Computed values

Experiment gives SbAs (R-3m) a volume of 25.35 Å³/atom (diffraction). r²SCAN+rVV10 predicts that SbAs (space group Pnma) has a volume per atom of 26.5 Å³/atom.

r2SCAN gives cubic BiMg6NSb (space group No. 216) (biaxially strained by +2% in the (001) plane) a volume per atom of 20.0 Å³/atom.

r²SCAN+rVV10 gives GeSbTe (space group P-3m1) a volume per atom of 29.1 Å³/atom.

PBEsol predicts that rhombohedral Br3Cl3GeLiNaPb (space group No. 146) (periodic 2/2 multilayer) has a volume per atom of 27.2 Å³/atom.

r2SCAN gives rhombohedral As3Mg3Y (space group No. 148) a volume per atom of 24.0 Å³/atom.

r2SCAN gives triclinic Cs4NNaPbS3 (space group No. 1) a volume per atom of 37.2 Å³/atom.

SCAN gives tetragonal Al3Ru4W (space group No. 123) a volume per atom of 13.5 Å³/atom.

PBE+D3 gives Heusler AlHfPd2 (space group No. 225) a volume per atom of 16.1 Å³/atom.

r2SCAN predicts that orthorhombic IrSc3 (space group No. 63) has a volume per atom of 21.3 Å³/atom.

r²SCAN+U+rVV10 predicts that trigonal Br6Cs2MnPb (space group No. 164) has a volume per atom of 36.0 Å³/atom.

r2SCAN gives tetragonal Fe3LiNi12 (space group No. 123) a volume per atom of 10.8 Å³/atom.

In the lab, PbI2 (R-3m) shows a volume of 41.84 Å³/atom (diffraction). r²SCAN+rVV10 gives 12R-lead(II) iodide (space group No. 166) a volume per atom of 42.4 Å³/atom.

r2SCAN gives orthorhombic Au3InSr4 (space group No. 25) a volume per atom of 30.9 Å³/atom.

r²SCAN+U gives trigonal IrNpO6Sr (space group No. 163) a volume per atom of 15.0 Å³/atom.

HSE06 predicts that monoclinic MgTe4V2 (space group No. 12) has a volume per atom of 25.6 Å³/atom.

As measured, Ag2Nb4O11 (Cc) has a volume of 12.12 Å³/atom (diffraction). r2SCAN predicts that rhombohedral Ag2Nb4O11 (space group No. 167) has a volume per atom of 12.1 Å³/atom.

PET-MAD-S 1.6 (machine-learned potential) gives monoclinic HfN2NbTi2 (space group No. 6) a volume per atom of 13.2 Å³/atom.

r2SCAN predicts that Na2Ag3F4Br (space group Cm) has a volume per atom of 16.2 Å³/atom.

PET-OMAD-S (machine-learned potential) predicts that Ni2CuAl (space group Pmmm) has a volume per atom of 11.2 Å³/atom.

As measured, C (Immm) has a volume of 10.30 Å³/atom (diffraction). r²SCAN+rVV10 predicts that orthorhombic carbon (space group No. 71) has a volume per atom of 10.2 Å³/atom.

PET-OMat-S (machine-learned potential) predicts that triclinic CrMo4 (space group No. 2) has a volume per atom of 15.0 Å³/atom.

r²SCAN+rVV10 predicts that rhombohedral AlCa2Cu (space group No. 160) has a volume per atom of 28.6 Å³/atom.

Experimentally, S (Fddd) has a volume of 25.32 Å³/atom (diffraction). LDA gives trigonal sulfur (space group No. 154) (remark: doubtful: it relaxed to a cell whose proportions differ from the given one's by over 8%) a volume per atom of 21.3 Å³/atom.

r2SCAN predicts that monoclinic NbTiZr (space group No. 12) has a volume per atom of 19.6 Å³/atom.

r2SCAN gives monoclinic F7Na2Os (space group No. 12) a volume per atom of 16.0 Å³/atom.

r²SCAN+rVV10 gives hexagonal Mo3S6Te2W (space group No. 187) a volume per atom of 19.7 Å³/atom.

r2SCAN gives tetragonal Al8Si (space group No. 139) a volume per atom of 15.6 Å³/atom.

r²SCAN+U gives trigonal CoO6OsSr (space group No. 149) a volume per atom of 13.0 Å³/atom.

MACE-MPA-0 (machine-learned potential) predicts that orthorhombic CoGeNi3Pd2Si5 (space group No. 25) has a volume per atom of 12.7 Å³/atom.

r²SCAN+rVV10 predicts that rhombohedral ErI6InTl2 (space group No. 146) has a volume per atom of 43.9 Å³/atom.

r2SCAN predicts that cubic Cl8InNa6 (space group No. 225) has a volume per atom of 23.9 Å³/atom.

r2SCAN gives tetragonal NaNdO2 (space group No. 141) a volume per atom of 15.4 Å³/atom.